Calculated properties

r²SCAN gives Zr4CuGe (I422) a mean atomic volume of 19.6 Å^3/atom. r²SCAN predicts that tetragonal K$_2$O$_4$PdZn$_2$ (P4$_2$/m) has a crystal density of 4.55 g/cm^3, an E$_{hull}$ (compound itself excluded from the hull) of 87 meV atom⁻¹ and a cohesive energy per atom of 3.54 eV/atom. r²SCAN+rVV10 gives a film of 1T-PdTe$_2$ (0001) on ε-ZnO$_2$H$_2$ (001) (remark: this method failed a lab check: work of separation) an interfacial work of separation of 0.410 J m-2. HSE06+SOC predicts that conduction-band electrons in tetragonal Bi$_2$O$_2$Te (I4/mmm) has a Seebeck coefficient at 600 K and a carrier concentration of 1e+18 cm⁻³ of -16 μV K⁻¹, a Seebeck coefficient at 600 K and a carrier concentration of 1e+19 cm⁻³ of -42 μV K⁻¹ and a Seebeck coefficient at 600 K and a carrier concentration of 1e+20 cm⁻³ of -108 μV K⁻¹. r²SCAN predicts that monoclinic N$_6$Sc$_3$TiZr$_2$ (C2/m) has a reflectivity at 450 nm of 15 %, a reflectivity at 550 nm of 21 %, a reflectivity at 633 nm of 68 % and a reflectivity at 650 nm of 71 %. r²SCAN+rVV10 gives Fm-3m YB12(110) on Pna21 ZnSiN2(010) a minimum atom–atom distance between film and substrate of 1.48 Å and an interface dipole potential step ΔV of 0.83 eV. PBEsol+U gives rhombohedral GaLaO$_3$ a calculated widest gap in the density of states around E$_F$ of 3.706 eV and a calculated E$_{LUMO}$ − E$_{HOMO}$ of 3.706 eV. Experiment gives GaLaO3 (Pnma) a band gap of 4.4 eV. r²SCAN with HSE06's shift gives Te-Si-Sb glass (15 at.% Si and 9 at.% Sb, balance Te) (remark: a learned potential made the glass) a RI at 1550 nm of 3.988. r²SCAN+rVV10 gives orthorhombic As$_2$Ba$_5$O$_2$ (Ima2) an a-axis hole mass m$_h$,a of 0.72 mₑ, a hole mass parallel to the c-axis of 1.6 mₑ and a hole effective mass along b of 2.5 mₑ. HSE06+BSE predicts that Na2PbCdCl6 (R3) has a binding energy E$_b$ of the lowest-energy direct exciton of 0.916 eV, a lowest optically allowed excitonic transition energy of 3.881 eV and an index of refraction n at a wavelength of 589 nm accounting for electron-hole attraction of 2.052. r²SCAN predicts that tetragonal CFeInMn$_2$ (P4/mmm) has a shortest Fe–C bond length of 1.94 Å, a shortest Mn–C bond length of 2.05 Å and a shortest Mn–In bond length of 2.82 Å. an estimate of Ce³⁺'s light (PBEsol ΔSCF and a learned potential's force constants, scaled to measurement) gives monoclinic Al$_6$La$_4$O$_{15}$ (C2/c) a predicted energy of the 5d–4f luminescence of Ce³⁺ of 3.51 eV. HSE gives cubic As$_3$Ga$_4$N (P-43m) a calculated energy band gap of 0.00 eV. r²SCAN shifted to the HSE06 gap gives trigonal K$_3$NaNp$_2$O$_9$ (P-3m1) a threshold energy for direct absorption of 1 per micrometer of 3.40 eV, a calculated absorption onset relative to the band gap of 0.57 eV, a threshold energy for direct absorption of 10 per micrometer of 3.68 eV, an α$_{direct}$ at λ = 589 nm of 0.00 per μm and a η$_{max}$ of an ideal 0.5 μm thick solar cell (direct transitions only) of 1.9 %. HSE06+SOC predicts that electrons in KPF6 (R-3) has a Seebeck coefficient at 300 K and a carrier concentration of 1e+18 cm⁻³ of -425 μV K⁻¹, a Seebeck coefficient at 300 K and a carrier concentration of 1e+19 cm⁻³ of -233 μV K⁻¹ and a Seebeck coefficient at 300 K and a carrier concentration of 1e+20 cm⁻³ of -80 μV K⁻¹. r²SCAN+U gives monoclinic BaF$_5$Mn (C2/c) an electric field gradient V$_{zz}$ at Ba of 2.05 ×10²¹ V/m², an asymmetry parameter η of the Ba EFG tensor of 0.23, a magnitude of the Ba quadrupole coupling constant of 11.7 MHz, a highest ν$_{NQR}$(Ba) of 5.89 MHz, an electric field gradient V$_{zz}$ at Mn of -2.36 ×10²¹ V/m² and an asymmetry parameter η of the Mn EFG tensor of 0.89. rVV10 gives tetragonal F$_4$GeIn$_2$ (I4/mmm) a lowest zone-centre optic mode frequency (negative when imaginary) of -114.0 cm^-1. r²SCAN+rVV10 predicts that EuGe3I8 (P3m1) has a mean atomic volume of 37.2 Å^3/atom. r²SCAN gives BiMnS2Cl (Pnma) (at 300 K) a κ$_{lat}$ (a axis) of 1.2 W/mK, a b-direction phonon thermal conductivity k$_{ph}$ of 2.0 W/mK and a κ$_L$,c of 0.92 W/mK. a hydrogen-like model (on r²SCAN+rVV10's band mass) gives a Mg$_\text{i}$ center in rhombohedral As$_4$HgIn$_4$Se (R3m) (remark: a hydrogen-like estimate) a donor energy level below the bottom of the conduction band of 0.00 eV and a depth of the deepest CTL from the closest band edge of 0.01 eV. r²SCAN+rVV10 gives a film of fcc Pt (111) on orthorhombic Sr$_3$P$_4$ (010) a minimum atom–atom distance between film and substrate of 2.20 Å and an interface dipole potential step ΔV of 2.88 eV. r²SCAN+rVV10 gives the (001) face of cementite-type CCr$_3$ (6.7 Å slab) a calculated energy band gap of 0.00 eV. r²SCAN+rVV10 gives Se-As-Te-S glass (17 at.% As, 13 at.% Te and 12 at.% S, balance Se) (remark: a learned potential made the glass; this method failed its lab check; its conductivities tend to be low) a 100 K thermal conductivity by the Allen-Feldman (AF) method of 0.124 W/mK, a 150 K thermal conductivity by the Allen-Feldman (AF) method of 0.129 W/mK, a 200 K thermal conductivity by the Allen-Feldman (AF) method of 0.131 W/mK, a 250 K thermal conductivity by the Allen-Feldman (AF) method of 0.132 W/mK, a 400 K thermal conductivity by the Allen-Feldman (AF) method of 0.134 W/mK and a 500 K thermal conductivity by the Allen-Feldman (AF) method of 0.134 W/mK. r²SCAN+rVV10 with HSE06 band edges gives Fm-3m MgO(100) on P63/mmc BN(0001) a VBM of MgO relative to BN of 0.40 eV and a CBM of MgO relative to BN of 1.58 eV.